Calculated properties

Zr<sub>6</sub>FeGa<sub>2</sub> [P-62m]
functional: GGA-PBEsol
volume: 19.1 A^3/atom

Cs<sub>2</sub>TiCl<sub>4</sub> [Pnma]
functional: r²SCAN+U
volume: 36.2 A^3/atom

Na<sub>2</sub>CoSnI<sub>6</sub> [R3]
functional: GGA-PBEsol
volume: 34.0 A^3/atom

BaZrH2Cl8 [P-1]
functional: r²SCAN+rVV10
volume: 26.1 A^3/atom

Sc<sub>2</sub>HfFe<sub>9</sub> [R-3m]
functional: r²SCAN
volume: 14.1 A^3/atom

La<sub>5</sub>Ir<sub>2</sub>Ge [I4/mcm]
functional: r²SCAN
volume: 27.6 A^3/atom

TiPt<sub>2</sub>S<sub>2</sub>Se<sub>4</sub> [P3m1], -1% (0001) biaxial strain
functional: DFT-LDA
volume: 19.0 A^3/atom

MgCu<sub>2</sub>SiS<sub>4</sub> [I-42m], +0.75% (001) biaxial strain
functional: r²SCAN
volume: 18.7 A^3/atom
experiment: unstrained MgCu2SiS4 (Pmn21): volume 18.83 Å³/atom (293 K, diffraction)

Ag<sub>9</sub>Al<sub>5</sub>Si [R3]
functional: GGA-PBEsol
volume: 17.4 A^3/atom

LiTlPaS<sub>3</sub> [Cmcm]
functional: r²SCAN
volume: 25.2 A^3/atom

LaPtPdAu [Pmmm]
functional: vdW-DF3-opt1
volume: 19.2 A^3/atom

Ag8Zr [I4/mmm]
functional: vdW-DF-cx
volume: 17.5 A^3/atom